intermetallic Ti5NbIr6 (space group Immm) by r2SCAN meta-GGA -> states at Fermi level with spin-orbit coupling 0.47 per eV per atom, cohesive energy with spin-orbit coupling 6.58 eV/atom
AlGaSbBi (space group I2_12_12_1) by r2SCAN meta-GGA -> density 5.798 g/cm³, mean distance to the nearest neighbour 2.694 Å, lattice constant a 6.251 Å, lattice constant b 6.252 Å, lattice constant c 12.53 Å, mean distance from Ga to its 4 nearest neighbours 2.704 Å
LaRhIrSnP (space group P4/nmm) by r2SCAN meta-GGA -> permittivity at 633 nm (ε1) 5.6, permittivity at 633 nm (ε2) 19
intermetallic Sc5PtZn4 (space group P4/mmm) by r2SCAN meta-GGA -> interband ε2 (3 eV) 9.5, interband ε2 (5 eV) 9.8
SrLa2Se4 (strontium lanthanum selenide) (space group I-42d), 300 K by r2SCAN+rVV10 -> lattice thermal conductivity within one 100 nm grain (a) 1.4 W/(m K), lattice thermal conductivity within one 100 nm grain (b) 1.4 W/(m K), lattice thermal conductivity within one 100 nm grain (c) 1.5 W/(m K)
PtCuPSe2 (space group Cmc2_1) by PET-OMAD-S (machine-learned potential) -> lowest optical phonon at the zone centre (negative if imaginary) 62.83 cm⁻¹
AlSiCN (space group R3m) by HSE06 hybrid DFT -> energy of formation -0.8 eV/atom
AgInSe2 (silver indium diselenide) (space group P4_2/m), -0.5% strain applied along the [100] axis by r2SCAN meta-GGA -> volume 33 Å³/atom; vs measured: unstrained AgInSe2 (I-42d): volume 27.27 Å³/atom (diffraction)
MgGa4O7 (space group C2/c), Si on Ga's site, site 8f at 0.15 0.08 0.83, in the growth that favours it most by r2SCAN with HSE06 band edges -> formation energy with Fermi level at valence band top (charge +1) -3.48 eV, formation energy with Fermi level at valence band top (charge 0) 0.99 eV, formation energy with Fermi level at valence band top (charge -1) 5.73 eV
Sc3ZnO (scandium zinc oxide) (space group C2/m) by r2SCAN meta-GGA -> volume 18 Å³/atom
Na5B2P3O13 (space group P2_1) by r2SCAN meta-GGA -> mean electron mass 0.55 m_e
Mg2CoIrAs2 (magnesium cobalt iridium arsenide) (space group Ibam) by r2SCAN meta-GGA -> states at the Fermi level 0.32 per eV per atom